Simulation summary

When K2Au3TlSb2 (R3m) is calculated with PBEsol, the enthalpy of formation is -0.3 eV atom⁻¹.

When MgZnO2 (Cm) is calculated with PBEsol, the enthalpy of formation is -2.1 eV atom⁻¹.

We ran r2SCAN+rVV10 on Sr4CuGaSi2 (Amm2) and found that its enthalpy of formation is -0.4 eV atom⁻¹.

We ran r2SCAN+rVV10 on monoclinic N3S4Br (P21/m, no. 11) and found that its enthalpy of formation is 0.4 eV atom⁻¹.

When SrSeO3 (phase not stated) is measured, the formation enthalpy is -250.4 kcal/mol (298 K). We ran PBE on monoclinic SrSeO3 (P21/c, no. 14) and found that its enthalpy of formation is -1.9 eV atom⁻¹.

When Mg2(BH4)3H (R32) is calculated with PBE, the enthalpy of formation is -0.2 eV atom⁻¹.

We ran r²SCAN on CaMnAs2 (P21/m) and found that its enthalpy of formation is -0.9 eV atom⁻¹.

We ran r2SCAN+rVV10 on tetragonal PdTl2I2Br4 (I4/mmm, no. 139) and found that its enthalpy of formation is -0.6 eV atom⁻¹.

We ran MACE-MPA-0 (machine-learned potential) on monoclinic Cs4Si2AsP3 (Cm, no. 8) and found that its enthalpy of formation is -0.5 eV atom⁻¹.

In experiments on SbBr3 (orthorhombic), the formation enthalpy is -259.4 kJ/mol, or -0.6721 eV/atom (298 K). We ran r2SCAN+D3 on trigonal SbBr3 (P31c, no. 159) and found that its enthalpy of formation is -0.6 eV atom⁻¹.

When rhombohedral CsGeCl3 is calculated with r2SCAN+rVV10, the enthalpy of formation is -1.6 eV atom⁻¹.

We ran PBEsol on trigonal SnCdSeTe (P3m1, no. 156) and found that its enthalpy of formation is -0.3 eV atom⁻¹.

We ran r²SCAN on PaZrAs2 (P4/nmm) and found that its enthalpy of formation is -1.2 eV atom⁻¹.

We ran r²SCAN on cubic europium platinum germanide (EuPtGe) (P213, no. 198) and found that its enthalpy of formation is -1.0 eV atom⁻¹.

We ran rev-vdW-DF2 on rhombohedral AlBNAs (R3m, no. 160) and found that its enthalpy of formation is -0.6 eV atom⁻¹.

When triclinic Ta2Hg3O2F8 (P-1, no. 2) is calculated with r2SCAN+rVV10, the enthalpy of formation is -2.6 eV atom⁻¹.

In experiments on IrSc (Pm-3m), the formation enthalpy is -180 kJ/mol (by direct synthesis calorimetry). When B2 IrSc is calculated with r²SCAN, the enthalpy of formation is -1.1 eV atom⁻¹.

When Ra(PF6)2 (R-3m) is calculated with r2SCAN+rVV10, the enthalpy of formation is -3.2 eV atom⁻¹.

We ran r²SCAN on LaIrAgSn2 (P4/nmm) and found that its enthalpy of formation is -0.6 eV atom⁻¹.

We ran r2SCAN+rVV10 on cubic lithium zinc antimonide (Li2ZnSb) (F-43m, no. 216) and found that its enthalpy of formation is -0.2 eV atom⁻¹.

We ran PBE on orthorhombic chromium aluminum boride (Cr2AlB2) (Pmmn, no. 59) and found that its enthalpy of formation is -0.4 eV atom⁻¹.

We ran r2SCAN+rVV10 on monoclinic MoLiNS (Cm, no. 8) and found that its enthalpy of formation is -0.9 eV atom⁻¹.

When cubic gold nitride (Au3N) (Pm-3m, no. 221) is calculated with r²SCAN, the enthalpy of formation is 0.8 eV atom⁻¹.

When orthorhombic rubidium copper hydride (RbCu2H3) (Cmcm, no. 63) is calculated with r²SCAN, the enthalpy of formation is -0.1 eV atom⁻¹.

We ran r²SCAN on RbCd2P3 (Imm2) and found that its enthalpy of formation is -0.2 eV atom⁻¹.

When LaCoSn (Pnma) is calculated with PBE, the enthalpy of formation is -0.5 eV atom⁻¹.

When trigonal lithium tin chloride (Li2SnCl6) (P-31m, no. 162) is calculated with r2SCANh, the enthalpy of formation is -1.5 eV atom⁻¹.

We ran LDA on tetragonal Sr-Y-Pd compound Sr3Y2Pd5 (P4/mmm, no. 123) and found that its enthalpy of formation is -0.7 eV atom⁻¹.

When orthorhombic strontium actinium tin oxide (SrAcSn2O6) (Imm2, no. 44) is calculated with PBE, the enthalpy of formation is -2.2 eV atom⁻¹.

When rhombohedral barium erbium oxide (Ba3Er4O9) (R3, no. 146) is calculated with r²SCAN, the enthalpy of formation is -3.5 eV atom⁻¹.

When cubic scandium tungsten iodide (ScWI6) (Fm-3m, no. 225) is calculated with r2SCAN+rVV10, the enthalpy of formation is -0.4 eV atom⁻¹.

We ran LDA on LiLaMo3O8 (P3m1) and found that its enthalpy of formation is -2.6 eV atom⁻¹.